Simulation summary

Task: estimate the LAK result for SnBiO4 (I-4m2, no. 119) (remark: doubtful: it includes the strain energy of another functional's geometry).
Answer: energy of formation -1.41 eV per atom

Task: estimate the r²SCAN result for Ca3La2N4 (Cm, no. 8).
Answer: energy of formation -1.15 eV per atom

Q: What does r²SCAN give for MgAuZn2 (Pmmn, no. 59)?
A: The energy of formation is -0.29 eV per atom.

Q: What does r²SCAN+rVV10 give for Ti2ReS3Se3 (Cm, no. 8)?
A: The energy of formation is -1.05 eV per atom.

Q: What does r²SCAN give for SrMg2Ti2O7 (Cm, no. 8) (ordered, space group Cm, 50% unlike pairs)?
A: The energy of formation is -3.20 eV per atom.

Task: estimate the RPBE result for Ba2TiGe2O8 (Cmm2, no. 35).
Answer: energy of formation -2.33 eV per atom

Task: estimate the r²SCAN result for Y3Fe5O12 (Ia-3d, no. 230).
Answer: energy of formation -2.55 eV per atom
When Y3Fe5O12 (Ia-3d) is measured, the formation enthalpy is -4980 kJ/mol, or -2.58 eV/atom (cubic garnet, powder, 298 K, oxide melt drop solution calorimetry).

Q: What does PBEsol give for YSc3Pt4Sb4 (P-43m, no. 215)?
A: The energy of formation is -1.19 eV per atom.

Task: estimate the HSE06 result for WMo3P6As2 (Cm, no. 8).
Answer: energy of formation -0.50 eV per atom

Task: estimate the PBEsol result for Zn3CdSe8 (R-3, no. 148).
Answer: energy of formation -0.33 eV per atom

Q: What does r²SCAN give for Y4Ti3O12 (P-1, no. 2)?
A: The energy of formation is -3.63 eV per atom.

Task: estimate the r²SCAN result for ScZrFe4 (F-43m, no. 216).
Answer: energy of formation -0.21 eV per atom